DFT results

rhombohedral Gd3YO6 (space group No. 148), 155Gd Mössbauer parameters | r²SCAN | isomer shift against a source in SmPd3 (Gd): 0.50 mm/s | quadrupole coupling (Gd): -7.24 mm/s | field gradient Vzz (Gd): -16.5 ×10²¹ V/m² | field gradient's asymmetry (Gd): 0.48
Mg(0001)/monolayer MoSSe (S side down) junction | r2SCAN+rVV10 | unrelaxed work of separation: 0.708 J/m² | spacing: 2.61 Å | work function of the contact: 3.82 eV
Fd-3m CoAl2O4(100) on I-4 Cu2ZnSnSe4(100) | r2SCAN+rVV10 | shortest distance across: 1.96 Å
triclinic Li2W2O7 (lithium ditungstate) (space group No. 2), H interstitial (H(i)) | HSE06 | transition level above valence band (+1/0): 3.57 eV | transition level below conduction band (+1/0): 1.54 eV | transition level above valence band (0/-1): 4.79 eV | transition level below conduction band (0/-1): 0.32 eV
CrSnMoO6 (space group P42nm) | r2SCAN+U and HSE06 | static permittivity: 19
cubic MgCoNiAl (space group No. 216) | r²SCAN | states at the Fermi level per eV per atom of its element (Co 3d): 0.37 | states at the Fermi level per eV per atom of its element (Ni 3d): 0.27 | states at the Fermi level per eV per atom of its element (Al 3p): 0.26
Cd5Te4S (space group R3m) | r2SCAN+rVV10 and r2SCAN | elastic constant (C11): 67.2 GPa | elastic constant (C12): 35.1 GPa | elastic constant (C13): 32.1 GPa | elastic constant (C33): 73.5 GPa | elastic constant (C44): 11.7 GPa | elastic constant (C14): -5.7 GPa
cubic KAg3TiS4 (space group No. 215) | r2SCAN+rVV10 | nearest neighbours (Ti–S): 2.29 Å | nearest neighbours (Ag–S): 2.55 Å | nearest neighbours (K–S): 3.01 Å
trigonal Ca2Ga2Se2S3 (space group No. 164), T/K = 300 | r2SCAN+rVV10 | lattice thermal conductivity: 9.5 W/(m K) | isotopically pure lattice thermal conductivity: 9.8 W/(m K) | lattice thermal conductivity in 100 nm grains: 5.9 W/(m K) | lattice thermal diffusivity: 6.0 mm²/s | isochoric heat capacity: 1.59 MJ/(m³ K) | heat capacity weighted anharmonic linewidth percent of frequency: 1.0
stannite copper manganese tin sulfide (space group No. 121) | r2SCAN shifted to the HSE06 gap | theoretical onset above band gap: 0.03 eV | onset of direct absorption at 10 per μm: 2.31 eV | direct absorption at 589 nm: 8.2 per μm | efficiency of an ideal solar cell 0.5 μm thick by direct absorption: 32.5 %
cubic Sr2AlAsO6 (space group No. 225), -1% uniaxial strain parallel to [111] | r²SCAN | lowest optical phonon at the zone centre (negative if imaginary): 124.2 cm⁻¹ | mean electronic relative permittivity: 3.780 | long-wavelength refractive index (mean over directions): 1.944 | birefringence (extraordinary less ordinary index): -0.004
tetragonal Ta5As4 (space group No. 87) | r²SCAN | energy of formation: -0.6 eV/atom
Nb2Cr3Mo (space group R-3m), -0.5% biaxial strain in the (0001) plane | PBEsol | lowest optical phonon at the zone centre (negative if imaginary): 157.8 cm⁻¹
tetragonal UAs2 (uranium diarsenide) (space group No. 129), (100) surface, terminated by UAs2 over UAs2 | r²SCAN | tensile surface stress averaged over directions: 0.9 N/m
tetragonal ThMn2GaGe (space group No. 107) | r²SCAN | energy of formation: -0.5 eV/atom
orthorhombic LaPdSb3 (space group No. 57) | r2SCAN+rVV10 | interband ε2 (0.5 eV): 79 | interband ε2 (0.75 eV): 44 | interband ε2 (1 eV): 34 | interband ε2 (1.25 eV): 27 | interband ε2 (1.5 eV): 23 | interband ε2 (2 eV): 17
1T-silicon ditelluride (space group No. 164) | rVV10 | volume: 29 Å³/atom
cubic Cs2TiCl6 (cesium titanium(IV) chloride) (space group No. 225) | HSE06 | theoretical band gap: 3.6 eV; vs lab value: Cs2TiCl6 (Fm-3m): optical gap 2.54 eV (film, optical absorption onset)
monoclinic CePu3Br8 (space group No. 12) | r2SCAN+rVV10 | theoretical band gap: 0.0 eV
SiSe2F5 (space group C2/m) | r2SCAN+rVV10 | daylight through a 10 nm film: 97 % | width of hyperbolic range: 0.97 eV | mean interband ε2 from 800 to 2500 nm: 0.00
rhombohedral AcMgPbI (space group No. 166) | r2SCAN+rVV10 | exfoliation energy: 11.2 meV/Å² | exfoliation energy: 28 meV/atom | layer ionisation energy: 4.34 eV
tetragonal PrNi2P2 (space group No. 139) | r²SCAN | states at the Fermi level: 0.34 per eV per atom
triclinic Mn(C3H6O)2(SCN)2 (space group No. 2) | r2SCAN+rVV10 | electron mass (at 2° from b): 1.9 m_e | electron mass (at 12° from [10−1]): 49 m_e
Ca3AgZn (space group P21/m) | r²SCAN | states at the Fermi level: 0.65 per eV per atom